Calculated properties

MACE-MPA-0 (machine-learned potential) gives orthorhombic TiSi₂O₆ in C222 (C222 atomic arrangement with 67% mixed pairs) a cell volume per atom of 15.9 Å³/atom.
r2SCAN+U gives orthorhombic RbNiFeF₆ in Imma a maximum on-site magnetic moment of 4.07 μB, a magnetization of 0.26 T and an energetic preference for ferromagnetism over the lowest-lying alternative ordering of -41 meV per magnetic atom.
HSE06 hybrid DFT predicts that orthorhombic BaTm₂S₄ in Pnma has a mass density of 5.75 g cm⁻³ and a decomposition energy ΔEd (compound minus competing phases) of -68 meV atom⁻¹. Experimentally, BaTm2S4 (Pnma) has a density of 5.75 g/cm³ (CaFe2O4 type, X-ray density).
DFT (PBE) predicts that wurtzite CdS in P63mc (+1% biaxial strain in the (0001) plane) has a cell volume per atom of 26.3 Å³/atom. When unstrained CdS (P63mc) is measured, the volume is 25.12 Å³/atom (diffraction).
r2SCAN+rVV10 predicts that orthorhombic BaWO₃Br₂ in Imm2 has a cell volume per atom of 20.9 Å³/atom.
r2SCAN+rVV10 predicts that CsClO2 in Cmcm has a minimum optical vibrational frequency of 29 cm⁻¹, a highest optical phonon frequency for q → 0 including the nonanalytic term of 887 cm⁻¹, a combined spectral width of the hyperbolic regions of 187 cm⁻¹ and an ω_min of the polar optical modes of 86 cm⁻¹.
r2SCAN meta-GGA gives hexagonal ordered Rb₀.₅K₀.₅Te in P-6m2 a formation energy of -1.02 eV atom⁻¹.
DFT (PBEsol) gives B2 NiAl in Pm-3m an electronic DOS in a window of about ±0.4 eV centered on the Fermi energy of 0.435 states/eV per atom, a VRH shear modulus G of 82.22 GPa, a Young's modulus E in the Hill approximation of 213.0 GPa, a C11 of 227.4 GPa, a C12 of 146.4 GPa and a C44 of 131.6 GPa. Measurements on it find a shear modulus of 71.5 GPa (B2, 298 K), a Young's modulus of 206 GPa (B2), a C11 of 204.6 GPa (single crystal), a C12 of 143 GPa (B2, single crystal, 298 K) and a C44 of 112 GPa (B2, single crystal, 298 K).
r2SCAN meta-GGA predicts that KLi3PbO4 in I4/m has a mass density of 4.79 g cm⁻³, a decomposition energy ΔEd (compound minus competing phases) of 31 meV atom⁻¹ and a cohesive energy of 3.83 eV atom⁻¹.
HSE06 hybrid DFT gives KNaTa2O6 in R3 a calculated minimum direct band gap of 6.30 eV.
r2SCAN+rVV10 predicts that monoclinic Cu₂SeS₄ in P2₁ has a magnetic moment per atom of 0.00 μ_B/atom.
r2SCAN with spin-orbit coupling predicts that tetragonal TlGaTe₂ (thallium gallium telluride) in I4/mcm has a valence-band-edge spin splitting calculated with r²SCAN of 0.000 meV, an αR (VBM, r2SCAN) of 0.00 eV Å, a r²SCAN spin-splitting energy ΔE at the CBM of 0.000 meV, a CBM Rashba splitting parameter calculated with r²SCAN of 0.00 eV Å and a valley splitting Δv of the valence band edge at the r²SCAN level of 0.000 meV.
PET-OMAD, quasi-harmonic to first order, on a structure that the potential relaxed and DFT didn't gives hexagonal Nb₅Al₃B in P6₃/mcm a MLIP-predicted CLTE at room temperature, averaged over the three axes of 5.7 ×10⁻⁶ K⁻¹, a mean linear thermal expansion coefficient from 300 to 1000 K predicted by a machine-learning potential of 6.4 ×10⁻⁶ K⁻¹, an average Grüneisen parameter at room temperature from a machine-learning potential of 1.10, an αV KT (300 K, ML potential) of 2.55 MPa/K, a lattice thermal expansion coefficient (1/a)(da/dT) at room temperature with an ML potential of 4.5 ×10⁻⁶ K⁻¹ and a b-axis CTE at room temperature (ML potential) of 4.5 ×10⁻⁶ K⁻¹.
DFT (PBE) predicts that hexagonal ordered MoSb₀.₅P₀.₅ in P-6m2 has an electronic DOS in a window of about ±0.2 eV centered on the Fermi energy of 0.635 states/eV per atom and an average Fermi velocity of 4.537 10⁵ m/s.
DFT (PBE) predicts that rhombohedral Be₃ZnS₂Te₂(11-20) in R3m (t_film = 3.8 Å) has an E_surf of 0.23 J/m^2.
DD-r2SCANH with spin-orbit coupling predicts that Na3AcO3 in Pm-3m has an energy by which the lowest direct gap exceeds the band gap with the DD-r2SCANH functional of 0.00 eV.
HSE06 hybrid DFT gives cubic CaY₂Se₄ in Fd-3m a calculated minimum direct band gap of 3.05 eV.
DFT (PBE) predicts that cubic Hf₃GaC in Pm-3m has a mass density of 11.62 g cm⁻³, a cohesive energy of 6.41 eV atom⁻¹ and a DOS at EF of 0.45 per eV per atom.
DFT (PBEsol) predicts that α-MgH2 in P42/mnm (+1% uniaxial strain along [110]) has a cell volume per atom of 10.1 Å³/atom. In experiments on unstrained MgH2 (P42/mnm), the volume is 10.27 Å³/atom (diffraction).
DFT (PBEsol) gives tetragonal SrCd₄ in I4/mmm a ρ0 × λ (∥ c) of 12.66 10⁻¹⁶ Ω m².
SevenNet-0 (machine-learned potential) predicts that α-quartz-type beryllium fluoride has a cell volume per atom of 12.1 Å³/atom. When it is measured, the volume is 11.21 Å³/atom (100 K, diffraction).
DFT (PBE) gives monoclinic AgCuO₂ in C2/m a mass density of 6.32 g cm⁻³, a decomposition energy ΔEd (compound minus competing phases) of 16 meV atom⁻¹, a cohesive energy of 3.42 eV atom⁻¹ and a DOS at EF of 0.40 per eV per atom.
r2SCAN meta-GGA predicts that Fe4NiP in P3m1 has a formation energy of -0.13 eV atom⁻¹.
r2SCAN meta-GGA gives α-thorium dicarbide in C2/c an optical transmission window width above the lowest-energy plasmon of 0.00 eV, a width of the hyperbolic energy window of 0.09 eV, a chroma of 18, a L* value of 87, a redness (a*) of -5 and a CIELAB yellow-blue coordinate b* of 18.